Formula; Symmetry; System; Theory; Remark; Result; measured
Ba2Bi3; Immm; -; r²SCAN+rVV10; without LO-TO splitting; highest-frequency Γ mode without LO–TO splitting 110 cm-1; -
Al2MgO4 spinel; -; -1.2% uniaxial strain along [111]; MACE-MPA-0 (machine-learned potential); -; volume per atom 9.6 A^3/atom; unstrained Al2MgO4 (Fd-3m): volume = 9.45 Å³/atom (diffraction)
Bi2In4S9; P21/m; -; HSE06; -; calculated energy gap 2.47 eV; -
OsSnTh2; P21/m; (20-1) face; r²SCAN+rVV10; -; E_vac − E_F 3.44 eV; -